Calculated properties

Within PBEsol+SOC, orthorhombic BaEr2NiO5 (space group Immm, #71) is found to have a density of states within about 0.2 eV of the Fermi level of 1.025 states/eV per atom, a largest spin moment on one atom of 2.631 μB and a largest orbital moment on one atom, in size of 3.980 μB. As measured, it has an ordered moment of 7.9 μB (for Er, 4 K, neutron powder diffraction).
Within DFT-r2SCAN, cubic SrPd4Ge12 (space group Im-3, #204) is found to have a mean Bader basin volume (Sr) of 18.8 Å³, a mean Bader basin volume (Pd) of 19.6 Å³ and a mean Bader basin volume (Ge) of 19.2 Å³.
Within r2SCAN+rVV10 with HSE06 band edges, antimony replacing tellurium in monoclinic In2MoO4(TeO3)2 (space group P21/c, #14) (on the 4e position, fractional coordinates 0.19, 0.19, 0.47) is found to have a zero phonon line (electron capture at charge 0) of 2.24 eV, a relaxation energy (electron capture at charge 0) of 0.97 eV, a mean phonon energy (electron capture at charge 0) of 56 meV, a lower bound on the Huang Rhys factor (electron capture at charge 0) of 17.2, a classical barrier to nonradiative capture (electron capture at charge 0) of 0.42 eV and an emission peak if radiative (electron capture at charge 0) of 1.28 eV.
monoclinic Cs2CdGeSe4 (space group C2/c, #15) (temperature: 300) was studied in r2SCAN+rVV10, where its lattice thermal conductivity in its best direction at 300 K by the Boltzmann equation in r2SCAN equals 0.33 W/(m K), its mean lattice thermal conductivity with one isotope of each element at 300 K by the Boltzmann equation in r2SCAN equals 0.30 W/(m K), its share of the heat-carrying phonons' scattering that is by four-phonon collisions at 300 K by the Boltzmann equation in r2SCAN equals 19.9 %, its free path beyond which half of the heat is carried at 300 K by the Boltzmann equation in r2SCAN equals 13.1 nm, its lattice thermal conductivity along a at 300 K by the Boltzmann equation in r2SCAN equals 0.33 W/(m K) and its lattice thermal conductivity along b at 300 K by the Boltzmann equation in r2SCAN equals 0.33 W/(m K).
Within r2SCAN+U+rVV10, orthorhombic FeWBr3Cl3 (space group Pmma, #51) is found to have a formation energy of -0.8 eV per atom.
monoclinic Tl2AgRuCl6 (space group C2/m, #12) was studied in r2SCAN+rVV10, where its electrons per atom (filled shells, Tl 6s) equals 2.0, its band centre from the valence band top (filled shells, Tl 6s) equals -4.20 eV, its electrons per atom (filled shells, Tl 6p) equals 0.7, its electrons per atom (filled shells, Ag 4d) equals 9.9, its band centre from the valence band top (filled shells, Ag 4d) equals -2.67 eV and its electrons per atom (filled shells, Ru 4d) equals 6.6.
Within DFT-r2SCAN, monoclinic RaYb2F8 (space group C2/m, #12) is found to have a sizes of spin moments (with spin-orbit coupling, Yb) of 0.89 μB and a net spin moment (with spin-orbit coupling) of 1.84 μB per formula unit.
tetragonal LaOI (space group P4/nmm, #129) (evaluated at temperature T = 300 K) was studied in r2SCAN+rVV10, where its median speed (heat carriers along the worst direction) equals 0.64 km/s and its median lifetime (heat carriers along the worst direction) equals 14 ps.
Within r2SCAN with HSE06 band edges, interstitial hydrogen in orthorhombic Bi2MgO5 (space group Pbca, #61) (in equilibrium with the host's decomposition products) (remark: further charges may be stable) is found to have a formation energy with Fermi level in mid gap of -0.11 eV.
Within r2SCAN+rVV10, a monoclinic KAl2Br7(001) slab (space group P21/c, #14) (terminated by Br (out of KBr3), with AlBr, Br, KBr2 (out of KBr3) and Br beneath) is found to have a computed gap at face of 4.65 eV.
hexagonal Cs3Ag (space group P63/mcm, #193) (spin-orbit: if heavy) was studied in isotropic Eliashberg theory in r2SCAN, where its superconducting temperature by isotropic Eliashberg theory in r2SCAN, with any correction for spin-orbit coupling equals 0.0 K.
K2TiO3 (space group Cmcm) was studied in DFT-r2SCAN, where its volume equals 16 Å³ per atom.
A random alloy of SrNb0.25Ti0.75O3 (space group Pm-3m) was studied in DFT-r2SCAN, where its formation energy equals -3.4 eV per atom.
Within DFT-r2SCAN, the interface between Pt3Ir and a-HfO2 (remark: a learned potential made the glass) is found to have a work function of the parted electrode of 5.30 eV and a unrelaxed work of separation of 1.53 J/m².
Within DFT-r2SCAN, orthorhombic Ni14PtSn (space group Amm2, #38) is found to have an electrons per atom (filled shells, Sn 5p) of 3.1 and a band centre from the Fermi level (filled shells, Sn 5p) of -5.08 eV.
Within DFT-HSE06, monoclinic ordered Al0.25Ga0.75P0.5Sb0.5 (space group C2, #5) is found to have a mean distance from Al to its 4 nearest neighbours of 2.517 Å and a mean distance from Ga to its 4 nearest neighbours of 2.514 Å.
monoclinic CsAlS3 (space group Cc, #9) was studied in r2SCAN+rVV10 shifted to the HSE06 gap, where its onset of direct absorption at 1 per μm equals 3.81 eV, its computed onset above band gap equals 0.16 eV, its onset of direct absorption at 10 per μm equals 5.59 eV, its direct absorption at 589 nm equals 0.00 per μm and its efficiency of an ideal solar cell 0.5 μm thick by direct absorption equals 0.2 %.
Within r2SCAN+rVV10, Ge5Te85Se10 glass (remark: a learned potential made the glass; this method failed its lab check; its conductivities tend to be low) is found to have a Allen-Feldman thermal conductivity (100 K) of 0.133 W/(m K), a Allen-Feldman thermal conductivity (150 K) of 0.137 W/(m K), a Allen-Feldman thermal conductivity (200 K) of 0.139 W/(m K), a Allen-Feldman thermal conductivity (250 K) of 0.139 W/(m K), a Allen-Feldman thermal conductivity (400 K) of 0.140 W/(m K) and a Allen-Feldman thermal conductivity (500 K) of 0.140 W/(m K).
Within r2SCAN+rVV10, trigonal Cs3Pb2CdCl9 (space group P-3m1, #164) is found to have a volume of 33 Å³ per atom.
tetragonal Ni8Te (space group I4/mmm, #139) was studied in r2SCAN with spin–orbit coupling, where its magnetic anisotropy constant equals -0.71 MJ/m³, its magnetic anisotropy energy equals -0.057 meV per magnetic atom and its spin magnetisation equals 0.43 T.
orthorhombic Mg8RuPt2 (space group Immm, #71) was studied in DFT-r2SCAN, where its nearest neighbours (Mg–Pt) equals 2.73 Å, its nearest neighbours (Mg–Ru) equals 2.78 Å and its nearest neighbours (Mg–Mg) equals 2.80 Å.
Within DFT-r2SCAN, trigonal NaCuCdF6 (space group P-31c, #163) is found to have a mean electron effective mass of 36.00 electron masses.
Within DFT-r2SCAN, rhombohedral HfRh4Zn3 (space group R-3m, #166) is found to have a resistivity times mean free path along worst axis of 14.5 ×10⁻¹⁶ Ω m².
rhombohedral SnTe2 (space group R-3m, #166) was studied in vdW-DF-cx, where its elastic constant C13 equals 35.24 GPa, its elastic constant C33 equals 77.97 GPa, its elastic constant C44 equals 5.39 GPa and its Poisson's ratio (Hill average) equals 0.408.